Computed values

OFR2 run on intermetallic HfV2In in No. 123 (remark: not the ground state; doubtful) finished: cell volume per atom = 16.8 Å³ per atom
GGA-PBEsol run on RbBrCl2 in R-3m finished: cell volume per atom = 29.6 Å³ per atom
GGA-PBEsol run on calcium nitride CaN6 in No. 70, -3.6% biaxial strain parallel to (100) finished: cell volume per atom = 12.4 Å³ per atom
GGA-PBEsol run on VRuNi in P-6m2 finished: cell volume per atom = 12.2 Å³ per atom
r2SCAN meta-GGA run on Rb2B10O14(OH)4·H2O in No. 2 finished: cell volume per atom = 10.8 Å³ per atom; vs experiment: volume = 10.92 Å³/atom (diffraction)
r²SCAN+rVV10 run on GdBrCl in No. 6 finished: cell volume per atom = 28.6 Å³ per atom
r2SCAN meta-GGA run on intermetallic CaAu3Ga2 in No. 65 finished: cell volume per atom = 19.4 Å³ per atom
r²SCAN+D3(BJ) run on sodium lanthanum titanium oxide NaLaTiO4 in No. 129 finished: cell volume per atom = 13.1 Å³ per atom
r2SCAN meta-GGA run on intermetallic Ca3Au8Sn3 in No. 12 finished: cell volume per atom = 22.1 Å³ per atom
r²SCAN+rVV10 run on TiTeSe in No. 10 finished: cell volume per atom = 24.9 Å³ per atom
HSE06 hybrid DFT run on BeSiAs2 in No. 33 finished: cell volume per atom = 18.9 Å³ per atom
DFT-LDA run on intermetallic HfAu2 in No. 139 finished: cell volume per atom = 17.5 Å³ per atom
B3LYP run on indium gallium aluminum nitride In3GaAlN5 in No. 160, +3% biaxial strain parallel to (10-10) finished: cell volume per atom = 14.5 Å³ per atom
r2SCAN meta-GGA run on Pd4AuSn in C2/m, -0.75% uniaxial strain along [001] finished: cell volume per atom = 16.1 Å³ per atom
r²SCAN+U+rVV10 run on potassium silver vanadium bromide KAgVBr6 in No. 5 finished: cell volume per atom = 31.2 Å³ per atom
r2SCAN meta-GGA run on sodium zirconium fluoride Na2ZrF6 in No. 162 finished: cell volume per atom = 13.9 Å³ per atom; vs experiment: Na2ZrF6 (P21/c): volume = 13.34 Å³/atom (diffraction)
r2SCAN meta-GGA run on intermetallic BaPd2In4 in No. 62 finished: cell volume per atom = 24.5 Å³ per atom
r²SCAN+rVV10 run on CdPd3P16F48 in No. 216 finished: cell volume per atom = 16.1 Å³ per atom
r2SCAN meta-GGA run on strontium silver gallium selenide SrAg3GaSe4 in No. 62 finished: cell volume per atom = 25.5 Å³ per atom
r2SCAN meta-GGA run on rubidium barium fluoride RbBaF6 in No. 200 finished: cell volume per atom = 16.9 Å³ per atom
HSE12s run on intermetallic Cu2Au3Sn in No. 65 finished: cell volume per atom = 16.7 Å³ per atom
r2SCAN meta-GGA run on Ti2GeN in R-3m finished: cell volume per atom = 12.9 Å³ per atom
SevenNet-0 (machine-learned potential) run on intermetallic LaPd4Zn in No. 187 finished: cell volume per atom = 18.8 Å³ per atom
MACE-MPA-0 (machine-learned potential) run on tantalum tungsten nitride TaW4N5 in No. 38 finished: cell volume per atom = 10.0 Å³ per atom